First-principles data

Q: What does r2SCAN meta-GGA give for CsCl-type LaMg (+2% uniaxial strain along [001])?
A: The mean atomic volume is 31.7 Å^3/atom.
Measurements on unstrained LaMg (Pm-3m) find a volume of 31.29 Å³/atom (diffraction).

Q: What does r2SCAN+rVV10 give for LaTl₂NaF₆ (space group C2/c)?
A: The ΔHf is -3.08 eV per atom.